{"formula": "cadmium bromide", "sg": "Pnnm", "xc": "r2SCAN+rVV10", "K0 [GPa]": 35}
{"formula": "largely disordered Al–HfO2 interface, with 4.5 interfacial O atoms per nm²", "xc": "DFT-r2SCAN", "remark": "a learned potential made the glass", "metal work function after separation from the dielectric [eV]": 4.630}
{"formula": "antimony trisulfide", "sg": "C2/m", "case": "Cl substitutional on S, 4i, frac. coords. 0.43 0 0.66, growth conditions minimizing the defect's E_form", "xc": "r2SCAN+rVV10 with HSE06 band edges", "remark": "further charges may be stable", "defect formation enthalpy with the Fermi energy at midgap [eV]": 0.36}
{"formula": "Ge2CSi5", "sg": "I-4", "xc": "mBJ", "calculated band-gap energy [eV]": 0.90}
{"formula": "wurtzite gallium nitride", "case": "interstitial Si diffusion, charge state +2", "xc": "DFT-r2SCAN", "remark": "In r2SCAN a form with the displaced host atom further from the guest, or the host further rearranged, lies up to 0.3 eV below the lowest compact form; this method missed its lab check", "migration energy within the (0 0 1) plane [eV]": 1.25}
{"formula": "C2/m NbTe2(10-1) on Fd-3m La2Hf2O7(110)", "xc": "r2SCAN+rVV10", "shortest nearest-neighbor distance across the interface [Å]": 1.86, "interface dipole (ID) [eV]": 1.26}
{"formula": "Fe2CrO4", "sg": "P41", "xc": "r2SCAN+U", "mean atomic volume [Å³ per atom]": 10.6}
{"formula": "SrPbCl4", "sg": "P4/mmm", "xc": "SevenNet-0 (machine-learned potential)", "wavenumber of the lowest-lying optical phonon at the Brillouin zone centre (negative if imaginary) [1/cm]": 27.00}
{"formula": "TiFeNi6", "sg": "P4/mmm", "xc": "DFT-r2SCAN", "mean atomic volume [Å³ per atom]": 11.1}
{"formula": "V2IrB2", "sg": "Pnnm", "xc": "DFT-r2SCAN", "K0 [GPa]": 297}
{"formula": "Y(CN2)F", "sg": "P21/m", "xc": "DFT-r2SCAN", "αe": 3.13, "polaron binding energy for electrons [meV]": 197, "Fröhlich polaron coupling constant for holes": 3.01, "hole-polaron binding energy Eb [meV]": 181, "effective longitudinal optical phonon frequency [meV]": 60}
{"formula": "chondrodite Mg5Si2O8F2", "xc": "DFT-r2SCAN", "frequency of the highest phonon mode [1/cm]": 1065, "highest Γ-point LO phonon wavenumber [1/cm]": 1065, "phonon band centre [1/cm]": 444, "Debye temperature θD from the average phonon frequency [K]": 851, "largest frequency gap in the phonon band structure [1/cm]": 185, "zero-point energy correction [meV/atom]": 82.5}
{"formula": "Zr2WN4", "sg": "P63/m", "xc": "DFT-HSE06", "calculated band-gap energy [eV]": 0.53}
{"formula": "Hf3TiSe5Te3", "sg": "P3m1", "case": "pressurized to 2 GPa", "xc": "rVV10", "wavenumber of the lowest-lying optical phonon at the Brillouin zone centre (negative if imaginary) [1/cm]": 18.68}
{"formula": "Mg2HgTe3", "sg": "Cc", "case": "n-type conduction", "xc": "r2SCAN+SOC", "Seebeck coefficient (1e+18 cm⁻³ doping, 300 K) [μV/K]": -270, "Seebeck coefficient (1e+19 cm⁻³ doping, 300 K) [μV/K]": -106, "Seebeck coefficient (1e+20 cm⁻³ doping, 300 K) [μV/K]": -43}
{"formula": "RbCdCl2Br", "sg": "P4/mmm", "xc": "DFT-PBEsol", "K0 [GPa]": 33}
{"formula": "V3Ir2Ga3", "sg": "P-62m", "xc": "DFT-r2SCAN", "avg. Bader charge (V) [e]": 1.08, "avg. Bader charge (Ir) [e]": -1.39, "avg. Bader charge (Ga) [e]": -0.16}
{"formula": "Sc8Ag2Zn", "sg": "C2/m", "xc": "DFT-r2SCAN", "G [GPa]": 38.0, "elastic modulus [GPa]": 96.6, "Poisson ratio": 0.27, "calculated density [g/cm^3]": 4.39, "bulk modulus under hydrostatic loading [GPa]": 70.2, "universal elastic anisotropy index": 0.31}
{"formula": "Li3In2", "sg": "R-3m", "xc": "DFT-r2SCAN", "mean atomic volume [Å³ per atom]": 18.9, "measured": "volume = 19.18 Å³/atom (diffraction)"}
{"formula": "SrReCl6", "sg": "R-3", "xc": "r2SCAN+rVV10", "net magnetization [μ_B/atom]": 0.00}
{"formula": "VFe3", "sg": "Pm-3m", "case": "+0.5% uniaxial deformation along [111]", "xc": "CHGNet 0.3.0 (machine-learned potential)", "strain-induced change in total energy [meV/atom]": 0.214, "σ_uniaxial (tensile > 0) [GPa]": 1.155}
{"formula": "tin dioxide", "sg": "P21", "xc": "DFT-PBEsol", "mean atomic volume [Å³ per atom]": 21.7, "measured": "SnO2 (P42/mnm): volume = 11.92 Å³/atom (diffraction)"}
{"formula": "Pt2CuAl", "sg": "P4/mmm", "xc": "DFT-r2SCAN", "critical temperature Tc (Coulomb pseudopotential μ* = 0.10) [K]": 0.00, "critical temperature Tc (Coulomb pseudopotential μ* = 0.16) [K]": 0.00}
{"formula": "cubic BaZrO3 (110) deposited on orthorhombic LaYO3 (100)", "xc": "r2SCAN+rVV10", "interfacial work of separation [J/m2]": 2.73, "shortest nearest-neighbor distance across the interface [Å]": 2.11, "interface dipole (ID) [eV]": 0.42}
{"formula": "MgLu2SiO6", "sg": "I4/m", "xc": "MACE-MPA-0 (machine-learned potential)", "wavenumber of the lowest-lying optical phonon at the Brillouin zone centre (negative if imaginary) [1/cm]": -205.8}
{"formula": "Sr3Sc2O5Se", "sg": "P4/mmm", "xc": "DFT-r2SCAN", "⟨V_Bader⟩(Sr) [Å3]": 17.6, "⟨V_Bader⟩(Sc) [Å3]": 8.7, "⟨V_Bader⟩(O) [Å3]": 14.8, "⟨V_Bader⟩(Se) [Å3]": 38.5}
{"formula": "BaAu2SiTe3Se", "sg": "P1", "xc": "DFT-PBEsol", "remark": "without LO-TO splitting", "highest phonon wavenumber at q = 0 (without LO–TO splitting) [1/cm]": 375}
{"formula": "Ba3ScIr2O9", "sg": "P-3m1", "xc": "DFT-r2SCAN", "average iridium spin moment with its induced spin polarisation included [μB]": 1.49}
{"formula": "HfWO5", "sg": "Pm", "case": "+1% biaxial strain in the (001) plane", "xc": "DFT-r2SCAN", "remark": "doubtful", "conduction-band effective mass [m₀]": 1.11}
{"formula": "La6Bi3Sb2Se", "sg": "C2/m", "xc": "r2SCAN+rVV10", "elastic stiffness constant C46 [GPa]": -9.2}
{"formula": "ScWOs", "sg": "Imma", "case": "(110) facet", "xc": "DFT-r2SCAN", "work function [eV]": 4.02}
{"formula": "Ra2YMoO6", "sg": "Fm-3m", "case": "-0.75% isotropic strain within the (001) plane", "xc": "DFT-PBEsol", "wavenumber of the lowest-lying optical phonon at the Brillouin zone centre (negative if imaginary) [1/cm]": 85.96}